Computed values

Calculations on Pt₃Sr₃Si (space group C2/m) with DFT-r2SCAN yield an intraband plasma frequency of 2.46 eV, a √⟨v_F²⟩ of 3.99 ×10⁵ m/s, a ρ_0 × λ of 37.2 ×10⁻¹⁶ Ω m², a smallest intraband plasma frequency of 1.63 eV, a maximum plasma frequency of 3.25 eV and a ρλ along the most favorable axis of 26.1 ×10⁻¹⁶ Ω m². With TPSSh, we obtain for FeLu₂KO₆ (space group R3̄) a calculated E_gap of 1.79 eV. With r2SCAN+rVV10, we obtain for NpCl₃ (space group P6₃/m) a magnetization M of 0.00 μB/atom. With r2SCAN+SOC, we obtain for MgY₂Te₄ (space group C2/m) (remark: The undoped crystal's own electrons and holes change the coefficient by 10 μV/K or more up to 10¹⁸ per cm³ at 900 K, and the second set's often at heavier doping and lower temperature too. Those values hang on the gap, and on giving electrons and holes the same relaxation time. r2SCAN usually makes a gap too narrow. HSE06 gives these bands a gap of 1.25 eV) an intrinsic conductivity per unit relaxation time (σ/τ) at T = 600 K of 0.00042 ×10¹⁸ per Ω m s and an intrinsic conductivity per unit relaxation time (σ/τ) at T = 900 K of 0.022 ×10¹⁸ per Ω m s. Calculations on TiScRbBr₆ (space group C2/c) with r2SCAN+U+rVV10 shifted to the HSE06 gap yield a calculated blueshift of the absorption onset from the bandgap of 0.08 eV, an optical absorption edge at 10 μm⁻¹ (direct transitions only) of 4.68 eV, a direct optical absorption coefficient α at λ = 589 nm of 0.00 per μm and an ideal solar cell efficiency η (thickness L = 0.5 μm, direct absorption) of 7.2 %. With DFT-r2SCAN, we obtain for FeCo2Si (space group P4/mmm) a magnetization M of 1.46 μB/atom. As measured, FeCo2Si (L2_1 Heusler, Fm-3m) has a saturation moment per atom of 1.492 μB (5 K, SQUID magnetometry). Calculations on AuNi₃N (space group Pm3̄m) with DFT-r2SCAN yield a main component V_zz of the EFG tensor at Ni of 6.90 ×10²¹ V/m², a quadrupole asymmetry parameter for nickel of 0.00, a Ni NQCC (absolute value) of 27.0 MHz, a frequency of the uppermost Ni NQR line of 13.5 MHz, a main component V_zz of the EFG tensor at Au of 0.00 ×10²¹ V/m² and a main component V_zz of the EFG tensor at N of 0.00 ×10²¹ V/m². With DFT-r2SCAN, we obtain for Hf4MoIr3 (space group I4/mmm) a shear modulus of 90.2 GPa, a tensile modulus of 237 GPa, a Poisson's coefficient ν of 0.31, a ρ_calc of 16.5 g/cc, a bulk modulus of 212 GPa and a universal anisotropy factor A_U of 0.13. With r2SCANh, we obtain for ZnCd₂Mg₂₈GeO₃₂ (space group I4/mmm) a calculated E_gap of 3.16 eV. Calculations on ZnRbIF₂ (space group Cmcm) with r2SCAN+SOC yield a hole-band spin splitting of 0.00 meV, a valence-band spin-splitting coefficient α of 0.00 eV Å, a spin-orbit-induced spin splitting in the conduction band of 0.00 meV and a spin-splitting coefficient α_CB of 0.00 eV Å. With r2SCAN+rVV10, we obtain for Mg₂NF(001) (I4₁/amd)/germanium dioxide (100) (P4₂/mnm) a work of separation W_sep of 0.80 J/m², a shortest interatomic distance across the interface of 2.01 Å and an interfacial dipole shift of -1.40 eV. With DFT-r2SCAN, we obtain for InAg₂SrF₈ (space group P1̄) a Pugh's ductility index (B/G) of 2.98, a P-wave velocity V_P of 3.98 km/s, a shear sound velocity of 1.91 km/s, an average speed of sound of 2.15 km/s, a T_D of 265 K and a minimum lattice thermal conductivity of 0.74 W/mK. With DFT-PBEsol, we obtain for a neutral Se vacancy (site 5 of 5) in MgZn6Se5Te2 (space group R3m) (42-atom cell, from the pure elements) a defect formation enthalpy ΔH_f of 3.62 eV. Calculations on Cd on Ag's site in AgMoO2(PO4) (space group P21/c) (site 4e at 0.37 0.7 0.86) with r2SCAN with HSE06 band edges (remark: further charges may be stable) yield a ZPL position for hole capture by a center of charge 0 of 2.29 eV, a Franck–Condon relaxation energy on hole trapping by the 0 charge state of 0.65 eV, a peak emission energy E_em for hole capture at charge 0 (if radiative) of 1.64 eV and a PL FWHM (300 K, hole capture, initial charge 0) of 0.60 eV. Calculations on TiTlCs₂Cl₆ (space group P1̄) with r2SCAN+U+rVV10 yield a main component V_zz of the EFG tensor at Ti of 8.74 ×10²¹ V/m², a quadrupole asymmetry parameter for titanium of 0.11, a Ti NQCC (absolute value) of 52.2 MHz and a frequency of the uppermost Ti NQR line of 11.2 MHz. With r2SCAN+rVV10, we obtain for U₂AgNa₃Se₆ (space group C2/m) a Bader partial charge averaged over Na sites of 0.86 e, a Bader partial charge averaged over Ag sites of 0.42 e, a Bader partial charge averaged over U sites of 1.96 e and a Bader partial charge averaged over Se sites of -1.15 e. Calculations on ZnIr₄Sr₂Sb₃ (space group P4̄m2) with DFT-r2SCAN yield a calculated E_gap of 0.00 eV. Calculations on InAl4SbAs4 (space group Imm2) (+0.5% biaxial strain in the (001) plane) with DFT-PBEsol yield a lowest ω_opt(Γ) (< 0 if imaginary) of 50.29 1/cm. With r2SCAN+rVV10, we obtain for Ag3Te2Cl2 (space group C2/m) a number of 4d electrons per silver atom in filled states of 9.8, a band center ε_4d − E_F of occupied Ag states of -3.68 eV, a number of 5s electrons per tellurium atom in filled states of 1.9, a band center ε_5s − E_F of occupied Te states of -11.48 eV, a number of 5p electrons per tellurium atom in filled states of 4.3 and a band center ε_5p − E_F of occupied Te states of -3.05 eV. With r2SCAN+rVV10, we obtain for FeBa₂As₂ (space group Ibam) a largest spin magnetic moment in an atom-centered sphere of 3.20 μB. With DFT-PBEsol, we obtain for InS (space group Pnnm) (ε_biax = +0.8% in the (001) plane) (remark: doubtful: it relaxed to a cell whose proportions differ from the given one's by over 8%) a mean atomic volume of 23.3 A^3/atom. Experiment gives unstrained InS (Pnnm) a volume of 23.29 Å³/atom (diffraction). With optB88-vdW, we obtain for Mo₂S₃ (space group P2₁/m) a mean atomic volume of 16.8 A^3/atom. Measurements on Mo2S3 (P21/m) find a volume of 16.48 Å³/atom (diffraction). With DFT-r2SCAN, we obtain for ordered NiIn₀.₅Al₀.₅ (space group P4/mmm) an In NQCC (absolute value) of 85.3 MHz, a frequency of the uppermost In NQR line of 14.2 MHz, a main component V_zz of the EFG tensor at Al of 0.80 ×10²¹ V/m², a quadrupole asymmetry parameter for aluminum of 0.00, an Al NQCC (absolute value) of 2.83 MHz and a frequency of the uppermost Al NQR line of 0.848 MHz. Calculations on the V_Zn defect in ZnMg₂O₃ (space group Cmc2₁) (growth conditions most conducive to defect formation) with r2SCAN with HSE06 band edges yield a formation energy E_f of the defect with charge +2 for a Fermi level at the top of the valence band of 4.25 eV, a formation energy E_f of the defect with charge -1 for a Fermi level at the top of the valence band of 5.83 eV and a formation energy E_f of the defect with charge -2 for a Fermi level at the top of the valence band of 8.63 eV. Calculations on Ag3NiCl6 (space group R-3) with r2SCAN+U yield a magnetization M of 0.10 μB/atom. Calculations on Zr₂S (space group P6₃/mmc) ([0001] axis strained uniaxially by -0.75%) with DFT-r2SCAN (remark: without LO-TO splitting) yield an ω_max(Γ) of 322 1/cm. Calculations on Al₄La (space group I4/mmm) with DFT-r2SCAN yield a plasma energy ħω_p along a of 4.9 eV and a ħω_p,c of 5.5 eV. Calculations on NbAcRa₂O₆ (space group C2/m) with DFT-r2SCAN yield an E above hull of 0.0 meV per atom, a cohesive energy per atom of 6.18 eV/atom, a ρ_calc of 8.30 g/cc and an energy of formation including the spin-orbit interaction of -3.188 eV/atom. With r2SCAN+rVV10, we obtain for C₁₉H₁₀O₃ (space group P1̄) a formation enthalpy of -0.11 eV/atom. With r2SCAN+SOC, we obtain for NaLi2SbCl6 (space group R3) a hole-band spin splitting of 12 meV, a spin-orbit-induced spin splitting in the conduction band of 12 meV and a spin-splitting coefficient α_CB of 0.20 eV Å. Calculations on GdNiAl2 (space group Cmcm) with DFT-r2SCAN yield a C11 of 175 GPa, a C12 of 69.9 GPa, a C13 of 77.3 GPa, a C22 of 112 GPa, a C23 of 53.7 GPa and a C33 of 163 GPa. Calculations on Sc5TiAg4 (space group P4/mmm) with DFT-r2SCAN yield a mean atomic volume of 20.2 A^3/atom.